DFT results

DFT (LDA) run on CaTa4O11 [P6_322, #182] finished: static k value = 33 [measured: static permittivity 52.3 (along c, LCR meter)]
DFT (LDA) run on Ru2CuAl [P4/mmm] finished: enthalpy of formation = -0.1 eV per atom
DFT-r2SCAN run on Y2Ag3ZnAl4 [P-4m2, #115] finished: real part ε1 of the complex permittivity for 633 nm light = -0.60, imaginary permittivity ε″ at 633 nm = 9.2
DFT-r2SCAN run on Fe10CoPd [C2/m], -1% uniaxial strain along [010] finished: longest Fe–neighbour distance in the first coordination sphere = 2.946 Å, average transverse strain = 0.389 %
r²SCAN+rVV10 with HSE06 band edges run on I-42d CuInSe2(101) on I-42d ZnGeAs2(101), fit 2 (remark: this method missed its lab check) finished: valence-band offset (CuInSe2 minus ZnGeAs2) = -0.59 eV, conduction-band offset (CuInSe2 minus ZnGeAs2) = -0.87 eV
r²SCAN+U and HSE06 run on Sr3Mn2O6 [I4/mmm, #139] finished: frequency of the strongest IR mode = 546 cm⁻¹, IIR of the strongest band = 3944 km/mol, total intensity of the IR-active modes = 10386 km/mol, largest ωLO among the polar modes = 731 cm⁻¹
r²SCAN+rVV10 run on Ba3YTe4 [Cmmm, #65] finished: N(EF) = 0.31 per eV per atom
DFT-r2SCAN run on (11-20) Yb2Sn surface [P6_3/mmc, #194], Yb2Sn-terminated, with Yb2Sn beneath finished: tensile surface stress τ averaged over in-plane directions = 1.0 N/m
DFT-r2SCAN run on Li2Sr2Ge5O13 [P-1] finished: enthalpy of formation = -2.2 eV per atom
r²SCAN+rVV10 run on KNaN [C2/m, #12] finished: NN N–N separation = 1.21 Å, minimum potassium–nitrogen bond distance d_min = 2.86 Å, NN Na–Na separation = 3.51 Å
B3LYP run on cerium hexaboride [Pm-3m, #221] finished: enthalpy of formation = -0.6 eV per atom [measured: formation enthalpy -351.6 kJ/mol (298 K)]
DFT-HSE06 run on CuAlTeSe [Cc, #9] finished: volume per atom = 25 Å³ per atom
SevenNet-l3i5 (machine-learned potential) run on Gd2La2ON3 [Pm] finished: lowest ω_opt(Γ) (< 0 if imaginary) = 69.54 cm⁻¹
r²SCAN and HSE06 run on K2NaCuF6 [Fm-3m] finished: static k value = 7
r²SCAN+rVV10 run on AgMg2GaSe4 [I-42m, #121] finished: linear strain along a (%) per 1% increase in volume = 0.28, percentage lattice strain Δc/c at 1% volume dilatation = 0.44
DFT-HSE06 run on La3AgO6 [P2/m, #10], zirconium incorporated on the lanthanum sublattice (ZrLa), 2n site at (0.39, 0.5, 0.23) (remark: further charges may be stable) finished: (0/+1) level relative to the valence band maximum = 1.65 eV, (0/+1) level's depth below the conduction band minimum = 0.81 eV
N12 run on Pd2InSb [P2_1/c, #14] finished: theoretical energy gap = 0.0 eV
r²SCAN with HSE06 band edges run on indium(III) nitride, nitrogen interstitial (N_i) (remark: further charges may be stable) finished: number of unpaired electrons per defect of charge +3 = 0.00, number of unpaired electrons per defect of charge +2 = 1, number of unpaired electrons per defect of charge +1 = 2
DFT-HSE06 run on monoclinic HfO2 [P21/c], Ba on Hf's site next to W on Hf's site (remark: some electrons of Ba_Hf–W_Hf(-3) may be the host's own) finished: (-3/-2) level relative to the valence band maximum = 5.51 eV, (-3/-2) level's depth below the conduction band minimum = 0.18 eV
r²SCAN+U+rVV10 run on BiFe2Cl8 [C2/m, #12] finished: Néel temperature = 25 K, MFA critical temperature Tc = 147 K, Curie–Weiss temperature = 102 K, magnon bandwidth = 32 meV, maximum spin-wave velocity = 1.6 km s⁻¹, lowest magnon propagation speed = 0.91 km s⁻¹
r²SCAN+rVV10 with HSE06 band edges run on Pca21 HfO2(100) on P4/nmm Ba2OTe(001) finished: valence-band offset (HfO2 minus Ba2OTe) = -2.85 eV, conduction-band offset (HfO2 minus Ba2OTe) = 0.78 eV
r²SCAN+U run on Mg2FeAsO6 [R3, #146] finished: Néel temperature = 7.2 K, MFA critical temperature Tc = 19 K, Curie–Weiss temperature = -51 K
DFT-HSE06 run on NaMgPSO3·9H2O [P2_1, #4] finished: theoretical smallest valence-to-conduction band separation at the same k-point = 5.68 eV, theoretical band gap including spin-orbit coupling = 5.68 eV
DFT-r2SCAN run on RhCuAgZn [F-43m, #216] finished: imaginary dielectric function ε2 (interband only) at 3 eV = 12, imaginary dielectric function ε2 (interband only) at 5 eV = 5.3